First-principles data

When Ti4PdAg [No. 123] is calculated with DFT (r2SCAN), the formation energy relative to the convex hull is 6 meV/atom, the atomisation energy per atom is 4.53 eV atom⁻¹, the D(E_F) is 0.46 per eV per atom, the bare electronic specific heat coefficient γ is 6.54 mJ/(mol K²) and the mass per unit volume is 6.79 g/cm³.
We ran DFT (r2SCAN) on Sc2MgZr4 [No. 65] and found that its formation energy relative to the convex hull is 117 meV/atom, its atomisation energy per atom is 4.56 eV atom⁻¹, its D(E_F) is 1.19 per eV per atom, its bare electronic specific heat coefficient γ is 19.60 mJ/(mol K²) and its mass per unit volume is 4.76 g/cm³.
When CsTmS2 [R-3m] is calculated with r²SCAN+rVV10, the C_V,m at 50 K is 36.4 J/(mol K), the C_V,m at 100 K is 65.6 J/(mol K), the C_V,m at 200 K is 88.0 J/(mol K), the C_V,m at 298 K is 94.0 J/(mol K), the C_V,m at 600 K is 98.4 J/(mol K) and the C_V,m at 1000 K is 99.2 J/(mol K).
When Ti10Si3Sb3 [No. 189] is calculated with DFT (r2SCAN), the formation energy relative to the convex hull is 90 meV/atom, the atomisation energy per atom is 4.91 eV atom⁻¹, the D(E_F) is 0.76 per eV per atom, the bare electronic specific heat coefficient γ is 28.5 mJ/(mol K²), the mass per unit volume is 5.66 g/cm³ and the heat of formation with spin-orbit effects included is -0.634 eV atom⁻¹.
When Sr2MgCu3Sn4 [No. 115] is calculated with DFT (r2SCAN), the formation energy relative to the convex hull is 36 meV/atom, the atomisation energy per atom is 3.38 eV atom⁻¹, the D(E_F) is 0.37 per eV per atom, the bare electronic specific heat coefficient γ is 8.8 mJ/(mol K²), the mass per unit volume is 6.16 g/cm³ and the heat of formation with spin-orbit effects included is -0.378 eV atom⁻¹.
We ran DFT (r2SCAN) on Mg6ZrBi [No. 38] and found that its formation energy relative to the convex hull is 114 meV/atom, its atomisation energy per atom is 2.33 eV atom⁻¹, its D(E_F) is 0.34 per eV per atom, its bare electronic specific heat coefficient γ is 6.48 mJ/(mol K²), its mass per unit volume is 4.03 g/cm³ and its heat of formation with spin-orbit effects included is -0.041 eV atom⁻¹.
We ran r²SCAN+rVV10 on a-Si0.85Sr0.15O0.7N0.76 (remark: a learned potential made the glass) and found that its lattice vibrational entropy at room temperature is 1.62 k_B per atom and its ZPE is 102 meV/atom.
When Ca4SnTe5 [I4/mmm] is calculated with r²SCAN+rVV10, the S_vib(50 K) is 67 J/(mol K), the S_vib(100 K) is 178 J/(mol K), the S_vib(200 K) is 329 J/(mol K), the S_vib(298 K) is 424 J/(mol K), the S_vib(600 K) is 596 J/(mol K) and the S_vib(1000 K) is 722 J/(mol K).
When IrCo4 [No. 12] (-2.4% strain along [100], no Poisson relaxation) is calculated with PBEsol+DMFT, the Sommerfeld coefficient γ is 47.770 mJ/(mol K²).
When La6InBi [No. 123] is calculated with DFT (r2SCAN), the formation energy relative to the convex hull is 44 meV/atom, the atomisation energy per atom is 4.03 eV atom⁻¹, the D(E_F) is 1.21 per eV per atom, the bare electronic specific heat coefficient γ is 22.72 mJ/(mol K²), the mass per unit volume is 7.33 g/cm³ and the heat of formation with spin-orbit effects included is -0.484 eV atom⁻¹.
When ordered CuSe0.25S0.75 [No. 31] is calculated with DFT (r2SCAN), the formation energy relative to the convex hull is 33 meV/atom, the atomisation energy per atom is 3.61 eV atom⁻¹, the D(E_F) is 0.75 per eV per atom, the bare electronic specific heat coefficient γ is 3.52 mJ/(mol K²) and the mass per unit volume is 4.98 g/cm³.
We ran r²SCAN+rVV10 on ordered Hg0.2Cd0.8Se [No. 160] and found that its C_V,m at 50 K is 23.2 J/(mol K), its C_V,m at 100 K is 38.0 J/(mol K), its C_V,m at 200 K is 46.2 J/(mol K), its C_V,m at 298 K is 48.2 J/(mol K), its C_V,m at 600 K is 49.4 J/(mol K) and its C_V,m at 1000 K is 49.8 J/(mol K).
When Ba2ScSnO6 [No. 225] is calculated with DFT (PBEsol), the lowest zone-center optical phonon frequency (negative if imaginary) is 83.19 cm^-1, the orientation-averaged linear thermal expansion coefficient α_L(300 K) is 9.069 10⁻⁶/K, the macroscopic Grüneisen parameter at room temperature is 1.504, the C_p at room temperature is 218.0 J/(mol K) and the entropy at 298.15 K is 259.8 J/(mol K).
When YCoAl4 [No. 63] is calculated with DFT (r2SCAN), the formation energy relative to the convex hull is 29 meV/atom, the atomisation energy per atom is 4.36 eV atom⁻¹, the D(E_F) is 0.33 per eV per atom, the bare electronic specific heat coefficient γ is 4.62 mJ/(mol K²) and the mass per unit volume is 4.16 g/cm³.
We ran r²SCAN+rVV10 on Ga2ZrI6 [No. 148] and found that its S_vib(50 K) is 109.8 J/(mol K), its S_vib(100 K) is 228.6 J/(mol K), its S_vib(200 K) is 372.6 J/(mol K), its S_vib(298 K) is 459.9 J/(mol K), its S_vib(600 K) is 615.6 J/(mol K) and its S_vib(1000 K) is 729.9 J/(mol K).
We ran r²SCAN+rVV10 on La4SnPS2 [No. 10] and found that its formation energy relative to the convex hull is 75 meV/atom, its atomisation energy per atom is 5.64 eV atom⁻¹, its D(E_F) is 0.35 per eV per atom, its bare electronic specific heat coefficient γ is 6.72 mJ/(mol K²), its mass per unit volume is 5.61 g/cm³ and its heat of formation with spin-orbit effects included is -1.885 eV atom⁻¹.
We ran DFT (r2SCAN) on La8RuRhPt2 [No. 10] and found that its formation energy relative to the convex hull is 54 meV/atom, its atomisation energy per atom is 5.19 eV atom⁻¹, its D(E_F) is 0.78 per eV per atom, its bare electronic specific heat coefficient γ is 22.2 mJ/(mol K²), its mass per unit volume is 7.19 g/cm³ and its heat of formation with spin-orbit effects included is -0.628 eV atom⁻¹.
When BaSnSi3O9 [No. 188] is calculated with DFT (r2SCAN), the V(300 K) is 14.04 A^3/atom, the ρ(300 K) is 4.09 g/cm³, the static bulk modulus B_0 is 119 GPa, the K(T = 0 K) is 116 GPa, the K(T = 300 K) is 116 GPa and the heat capacity at constant pressure (T = 300 K) is 231 J/(mol K). Experimentally, it has a volume of 13.77 Å³/atom (diffraction).
When NaEu3(SO4)4 [Pm] is calculated with DFT (r2SCAN), the formation energy relative to the convex hull is 0.0 meV/atom, the atomisation energy per atom is 4.98 eV atom⁻¹, the D(E_F) is 0.63 per eV per atom, the bare electronic specific heat coefficient γ is 35.8 mJ/(mol K²) and the mass per unit volume is 4.85 g/cm³.
When Pd2AuGa2 [No. 127] is calculated with DFT (r2SCAN), the formation energy relative to the convex hull is 48 meV/atom, the atomisation energy per atom is 3.94 eV atom⁻¹, the D(E_F) is 0.30 per eV per atom, the bare electronic specific heat coefficient γ is 3.55 mJ/(mol K²), the mass per unit volume is 11.86 g/cm³ and the heat of formation with spin-orbit effects included is -0.476 eV atom⁻¹.
When Li2RhGa [F-43m] (-1.2% biaxial strain in the (001) plane) is calculated with PBEsol+DMFT, the Sommerfeld coefficient γ is 3.132 mJ/(mol K²).
When Mg2GaPN4 [No. 31] is calculated with DFT (r2SCAN), the C_V,m at 50 K is 8.0 J/(mol K), the C_V,m at 100 K is 35.2 J/(mol K), the C_V,m at 200 K is 90.4 J/(mol K), the C_V,m at 298 K is 128.0 J/(mol K), the C_V,m at 600 K is 174.4 J/(mol K) and the C_V,m at 1000 K is 189.6 J/(mol K).
We ran DFT (r2SCAN) on ZnTiTeO6 [P-31c] and found that its C_V,m at 50 K is 24.3 J/(mol K), its C_V,m at 100 K is 62.1 J/(mol K), its C_V,m at 200 K is 126.0 J/(mol K), its C_V,m at 298 K is 164.7 J/(mol K), its C_V,m at 600 K is 205.2 J/(mol K) and its C_V,m at 1000 K is 216.9 J/(mol K).
We ran r²SCAN, harmonic on ordered Mg0.25Zn0.75Se [No. 121] and found that its vibrational entropy S_vib at 298 K (r2SCAN) is 70.4 J/(mol K), its largest vibrational wavenumber at the Brillouin-zone centre (r2SCAN, LO shift omitted) is 295 cm^-1, its r2SCAN imaginary soft-mode frequency (most negative value, 0 if none) is 0 cm^-1, its min. optical phonon freq. at Γ (DFT-r2SCAN, neg. if imag.) is 74 cm^-1, its r²SCAN mean phonon frequency is 163 cm^-1 and its r2SCAN-calculated energy of zero-point motion is 30.3 meV/atom.
We ran r²SCAN+rVV10 on Au2ZrTe3 [P21/m] and found that its formation energy relative to the convex hull is 46 meV/atom, its atomisation energy per atom is 4.03 eV atom⁻¹, its D(E_F) is 0.12 per eV per atom, its bare electronic specific heat coefficient γ is 1.74 mJ/(mol K²), its mass per unit volume is 8.74 g/cm³ and its heat of formation with spin-orbit effects included is -0.508 eV atom⁻¹.
We ran DFT (r2SCAN) on FeNiIr2 [No. 119] and found that its formation energy relative to the convex hull is 52 meV/atom, its atomisation energy per atom is 5.96 eV atom⁻¹, its D(E_F) is 0.76 per eV per atom, its bare electronic specific heat coefficient γ is 7.12 mJ/(mol K²), its mass per unit volume is 16.08 g/cm³ and its heat of formation with spin-orbit effects included is -0.078 eV atom⁻¹.
When BaRh2B2 [No. 70] is calculated with DFT (r2SCAN), the formation energy relative to the convex hull is 47 meV/atom, the atomisation energy per atom is 5.59 eV atom⁻¹, the D(E_F) is 0.23 per eV per atom, the bare electronic specific heat coefficient γ is 2.75 mJ/(mol K²) and the mass per unit volume is 7.57 g/cm³.
When ScMnSb2 [No. 129] is calculated with DFT (r2SCAN), the formation energy relative to the convex hull is 119 meV/atom, the atomisation energy per atom is 3.65 eV atom⁻¹, the D(E_F) is 0.24 per eV per atom, the bare electronic specific heat coefficient γ is 2.28 mJ/(mol K²), the mass per unit volume is 6.37 g/cm³ and the heat of formation with spin-orbit effects included is -0.558 eV atom⁻¹.
When Sr2Te3O8 [No. 15] is calculated with DFT (r2SCAN), the C_V,m at 50 K is 77 J/(mol K), the C_V,m at 100 K is 144 J/(mol K), the C_V,m at 200 K is 220 J/(mol K), the C_V,m at 298 K is 259 J/(mol K), the C_V,m at 600 K is 303 J/(mol K) and the C_V,m at 1000 K is 316 J/(mol K).
When Ni50B38W12 metallic glass is calculated with DFT (r2SCAN) (remark: a learned potential made the glass), the lattice vibrational entropy at room temperature is 2.75 k_B per atom and the ZPE is 58.1 meV/atom.
We ran DFT (r2SCAN) on NaGe3P3 [Pmc21] and found that its C_V,m at 50 K is 40.6 J/(mol K), its C_V,m at 100 K is 88.9 J/(mol K), its C_V,m at 200 K is 138.6 J/(mol K), its C_V,m at 298 K is 156.1 J/(mol K), its C_V,m at 600 K is 169.4 J/(mol K) and its C_V,m at 1000 K is 172.9 J/(mol K).
We ran DFT (r2SCAN) on InRhF6 [No. 148] and found that its S_vib(50 K) is 14.4 J/(mol K), its S_vib(100 K) is 52.0 J/(mol K), its S_vib(200 K) is 126.4 J/(mol K), its S_vib(298 K) is 186.4 J/(mol K), its S_vib(600 K) is 311.2 J/(mol K) and its S_vib(1000 K) is 409.6 J/(mol K).